[DFT (LDA)] yttrium iron oxide YFeO3 (R-3c, No. 167) (remark: doubtful): volume = 9.8 Å³/atom; vs expt.: YFeO3 (Pnma): volume 11.19 Å³/atom (diffraction)
[vdW-DF-cx] NiTiGeSi(100) (Pmn2_1, No. 31), 7.7 Å slab: work function = 4.18 eV